DFT results

Compound  Symmetry  Case  Method  Volume [Å3/atom]  expt.
syngenite K2Ca(SO4)2·H2O  -  -  r2SCAN  13.1  volume 13.24 Å³/atom (diffraction)
hcp Hf  P63/mmc  +2% biaxial strain in the (0001) plane  PET-OMat-S (machine-learned potential)  23.0  unstrained Hf (P63/mmc): volume 22.35 Å³/atom (diffraction)
beta-In2Se3  R-3m  -  r2SCAN+rVV10  25.4  volume 27.85 Å³/atom (diffraction)
LiSrP  P-6m2  -  HSE06  22.3  -
Eu3Cu2P3  R-3m  -  r2SCAN  20.9  -
CaAuSb  P63/mmc  -  r2SCAN+rVV10  25.1  volume 23.85 Å³/atom (diffraction)
YPtAs  P63mc  -  r2SCAN  20.2  -
ZB gallium(III) arsenide  -  uniaxial strain ε = +2.4% along [110]  PET-OMat-S (machine-learned potential)  24.1  unstrained GaAs (F-43m): volume 22.59 Å³/atom (diffraction)
CSiGe2  P-4m2  -  GFN1-xTB (tight binding)  18.0  -
InAl2NAs2  I-4m2  -  PBEsol  19.0  -
BaSeS  Cc  -  vdW-DF-cx  30.4  -
Na3NbS4  I-43m  -  r2SCAN  22.8  -
SrCuPF  P4/nmm  -  r2SCAN  17.1  -
CaSb  P63/mmc  -  r2SCAN  32.5  -
cubic zirconium mononitride  -  -  PBE  12.1  volume 11.99 Å³/atom (diffraction)
TiSnSe3  Pnma  -  r2SCAN+rVV10  24.6  -
Fe2CoNi  Pmmm  -  EAM (force field)  11.4  -
hexagonal diamond silicon  P63/mmc  uniaxial strain ε = +2.4% along [11-20]  PBE  20.8  unstrained Si (Fd-3m): volume 20.02 Å³/atom (diffraction)
Na2LiBe3As3  P3m1  -  r2SCAN+rVV10  17.5  -
orthorhombic yttrium chromite  -  -  PBE  11.1  -
YbBiO4  I41/a  -  HSE06  12.8  -
ordered Mg0.5Zn0.5O  P-4m2  biaxial ε∥ = -2%, (100) plane  PBEsol  11.6  -
Ba3Co(CN)3  P63/m  -  r2SCAN  20.6  -
InAl2P3  P3m1  -  r2SCANh  22.1  -